Calculated properties

Formula & Symmetry & Method & ΔE$_{f}$ [eV/atom] & experiment \\
\hline
Co1 Mo1 O6 Sr2 & No. 2 & r2SCAN+U & -2.50 & Co1 Mo1 O6 Sr2 (I4/m): formation enthalpy = -2423 kJ/mol (powder, 298.15 K, drop solution calorimetry) \\